Simulation summary

r2SCAN meta-GGA run on orthorhombic LaAgGa [#51] finished: volume per atom = 24.8 Å³ per atom
PET-MAD-S 1.6 (machine-learned potential) run on orthorhombic Ba3Ge4 [#65], (001) in-plane biaxial strain of -1.5% finished: volume per atom = 30.9 Å³ per atom [experimental value: unstrained Ba3Ge4 (Cmmm): volume 31.12 Å³/atom (diffraction)]
r2SCAN meta-GGA run on monoclinic Ni4Ge3Si [#11] finished: volume per atom = 12.9 Å³ per atom
PET-OMAD-S (machine-learned potential) run on tetragonal Ir2GaB2 [#139] finished: volume per atom = 11.2 Å³ per atom
r²SCAN+rVV10 run on tetragonal AgInSiSe4 [#82] finished: volume per atom = 26.8 Å³ per atom
SevenNet-0 (machine-learned potential) run on monoclinic Cd4Hg2S3TeSe2 [#8], (001) in-plane biaxial strain of -1.2% finished: volume per atom = 28.9 Å³ per atom
r2SCAN meta-GGA run on MnCo3Si4 [R3] finished: volume per atom = 10.8 Å³ per atom
PET-OMAD-S (machine-learned potential) run on monoclinic CdGa4Sb4Te [#8] finished: volume per atom = 29.6 Å³ per atom